{"formula": "tetragonal PbSnAsS", "sg": "No. 129", "xc": "r2SCAN meta-GGA", "volume per atom [Å³ per atom]": 26}
{"formula": "rhombohedral NiSnF6", "sg": "No. 148", "xc": "DFT (PBE)", "volume per atom [Å³ per atom]": 14, "measured": "volume = 13.18 Å³/atom (diffraction)"}
{"formula": "cubic LiEuF3", "sg": "No. 221", "xc": "r2SCAN meta-GGA", "volume per atom [Å³ per atom]": 11}
{"formula": "tetragonal niobium diboride", "sg": "No. 141", "xc": "DFT (PBEsol)", "volume per atom [Å³ per atom]": 9}
{"formula": "beta-tin(II) sulfide", "sg": "No. 63", "xc": "r²SCAN+rVV10", "volume per atom [Å³ per atom]": 24, "measured": "SnS (Pnma): volume = 24.19 Å³/atom (diffraction)"}
{"formula": "trigonal Mg2MnPBr3", "sg": "No. 164", "xc": "r²SCAN+rVV10", "volume per atom [Å³ per atom]": 23}
{"formula": "monoclinic lutetium oxide hydroxide", "sg": "No. 11", "xc": "r2SCAN meta-GGA", "volume per atom [Å³ per atom]": 10}
{"formula": "γ-TiCu", "case": "at 1.5 GPa", "xc": "MACE-MPA-0 (machine-learned potential)", "volume per atom [Å³ per atom]": 14, "measured": "TiCu (P4/nmm) at ambient pressure: volume = 14.22 Å³/atom (diffraction)"}
{"formula": "RbAuSnPo3", "sg": "P4cc", "xc": "r²SCAN+rVV10", "volume per atom [Å³ per atom]": 37}
{"formula": "cubic caesium antimonide", "xc": "DFT (PBE)", "volume per atom [Å³ per atom]": 51}
{"formula": "monoclinic BaSn2Te2S", "sg": "No. 6", "xc": "r2SCAN meta-GGA", "volume per atom [Å³ per atom]": 34}
{"formula": "NaInO2", "sg": "R-3m", "case": "+3.6% biaxial strain in the (0001) plane", "xc": "AM05", "volume per atom [Å³ per atom]": 13}
{"formula": "Hf2Ge", "sg": "I4/mcm", "xc": "SevenNet-l3i5 (machine-learned potential)", "volume per atom [Å³ per atom]": 19}
{"formula": "cubic sodium hydride", "sg": "No. 225", "xc": "PBE+D3(BJ)", "volume per atom [Å³ per atom]": 13, "measured": "volume = 14.53 Å³/atom (diffraction)"}
{"formula": "trigonal Th3Rh2SnSb2", "sg": "No. 156", "xc": "r2SCAN meta-GGA", "volume per atom [Å³ per atom]": 27}
{"formula": "Ce4B2N5", "sg": "C2/m", "xc": "DFT (PBE)", "volume per atom [Å³ per atom]": 14, "measured": "volume = 14.01 Å³/atom (diffraction)"}
{"formula": "cubic TiTeSe", "sg": "No. 216", "xc": "r2SCAN meta-GGA", "volume per atom [Å³ per atom]": 26}
{"formula": "HoCuF4", "sg": "Cmmm", "xc": "r²SCAN+rVV10", "volume per atom [Å³ per atom]": 13}
{"formula": "Li7TiSi", "sg": "P3m1", "xc": "r2SCAN meta-GGA", "volume per atom [Å³ per atom]": 17}
{"formula": "NaTlSb2S4", "sg": "C2", "xc": "r²SCAN+rVV10", "volume per atom [Å³ per atom]": 26}
{"formula": "rock-salt NaCl", "sg": "Fm-3m", "case": "at 8 GPa", "xc": "AM05", "volume per atom [Å³ per atom]": 19, "measured": "NaCl (Fm-3m) at ambient pressure: volume = 22.42 Å³/atom (295 K, diffraction)"}
{"formula": "cubic boron antimonide", "xc": "PET-OMat-S (machine-learned potential)", "volume per atom [Å³ per atom]": 18}
{"formula": "monoclinic sodium trioxovanadate(V)", "sg": "No. 15", "xc": "r²SCAN+rVV10", "volume per atom [Å³ per atom]": 11, "measured": "NaVO3 (Cc): volume = 13.74 Å³/atom (diffraction)"}
{"formula": "NbSiSb", "sg": "P4/nmm", "xc": "r²SCAN+rVV10", "volume per atom [Å³ per atom]": 18}